Computed values

Ba₃As₂O₈(011̄5) covered by XeF₂(110) by r2SCAN+rVV10 with HSE06 band edges -> barrier height for holes going from XeF₂ to Ba₃As₂O₈ -0.62 eV, barrier height for electrons going from Ba₃As₂O₈ to XeF₂ -3.01 eV
intermetallic Pd₂Ag₂AuIn₂ (C2/m) by r2SCAN -> shortest Pd–In bond length 2.74 Å, shortest Ag–In bond length 2.85 Å, shortest Pd–Au bond length 2.89 Å
full-Heusler FeCo₂In by TM -> electronic density of states near the Fermi level (within about 0.2 eV) 0.387 states/eV per atom, average electron speed at the Fermi level 5.088 10⁵ m/s, spin polarization near the Fermi level 6.76 %, maximum atom-resolved spin moment 2.821 μB
HfTi₂Ge (hafnium titanium germanide) (Cmcm) by r2SCAN -> largest local moment 0.62 μB, spontaneous magnetization 0.00 T, absolute value of the spin polarization at EF 0.00 %, energy advantage of parallel spin alignment over the best alternative arrangement -16 meV per magnetic atom
PbS2 (I4/mcm) by r2SCAN with spin–orbit coupling (remark: The undoped crystal's own electrons and holes change the coefficient by 10 μV/K or more up to 10¹⁸ per cm³ at 300 K, up to 10¹⁹ at 600 K and up to 10¹⁹ at 900 K, and the second set's often at heavier doping and lower temperature too. Those values, of which some even have their sign reversed, hang on the gap, and on giving electrons and holes the same relaxation time. r2SCAN usually makes a gap too narrow. HSE06 gives these bands a gap of 0.25 eV) -> intrinsic carrier concentration at room temperature 1.6e+18 per cm³, intrinsic carrier concentration at 600 K 6.6e+18 per cm³, intrinsic carrier concentration at 900 K 1.5e+19 per cm³
TiCr2 (Fd-3m) by RPA@r2SCAN -> E_f -0.10 eV per atom
EuSbO4 (P21/c) by r2SCAN -> r.m.s. amplitude of vibration of oxygen parallel to the a axis at 298 K 0.084 Å, b-axis RMS displacement of O at 298 K 0.079 Å, r.m.s. amplitude of thermal vibration of O along the c-axis at T = 298 K 0.077 Å
Ca5Ge3O11 (P-1), Sb on Ge's site, site 2i at 0.21 0.21 0.02 by r2SCAN with HSE06 band edges -> ZPL for capture of a valence-band hole (initial charge state -1) 2.81 eV, E_rel (h⁺ capture at q = -1) 1.24 eV, ⟨ħω⟩ (h⁺ capture, initial q = -1) 55 meV, lower-bound estimate of the Huang–Rhys parameter S for hole trapping in charge state -1 22.6, classical barrier for nonradiative hole capture in charge state -1 0.50 eV, luminescence band maximum for radiative capture of a hole by the defect with charge -1 1.57 eV
BaH₂CdO₂Cl₂ (P3m1) by r2SCAN (remark: without LO-TO splitting) -> ω_max(Γ) 3756 cm^-1
CsCl-type KBr by r2SCAN+rVV10 -> cell volume per atom 30.4 Å³ per atom [experiment: KBr (Fm-3m): volume = 35.69 Å³/atom (diffraction)]
intermetallic Fe₄RhIr₃ (Pmmm) by r2SCAN -> shear modulus G 94.6 GPa, Young's modulus (Y) 252 GPa, Poisson's coefficient ν 0.33, density ρ 14.1 g/cm³, modulus of hydrostatic compression 247 GPa, universal anisotropy 2.5
Cu₃VTe₃Se (R3m), at 600 K by r2SCAN -> κL,a 2.7 W/m·K, lattice thermal conductivity along the b axis 2.7 W/m·K, phonon thermal conductivity parallel to c 2.8 W/m·K
YPaS₄ (yttrium protactinium sulfide) (C2/m), at 300 K by r2SCAN+rVV10 -> phonon frequency at 50% of cumulative κ_lat (grain size 100 nm) 64 cm^-1, phonon frequency at 90% of cumulative κ_lat (grain size 100 nm) 138 cm^-1
La4Pd3Sb8 (P-4m2) by r2SCAN+rVV10 -> ⟨q_Bader⟩(La) 1.53 e, ⟨q_Bader⟩(Pd) -0.66 e, ⟨q_Bader⟩(Sb) -0.52 e
LiNbO3-type ZnTiO₃ (R3c), W on the Ti site, 1 in 8 by HSE06 -> calculated widest DOS gap near the Fermi level EF 2.989 eV, calculated electronic gap between occupied and empty levels 0.516 eV, total spin moment per cell 2 μB, maximum atom-resolved spin moment 1.389 μB [experiment: undoped ZnTiO3 (R-3): band gap = 3.1 eV]
EuRhSi₃ (europium rhodium silicide) (I4mm) by r2SCAN -> shear modulus G 59.7 GPa, Young's modulus (Y) 153 GPa, Poisson's coefficient ν 0.28, density ρ 6.46 g/cm³, modulus of hydrostatic compression 114 GPa, universal anisotropy 0.05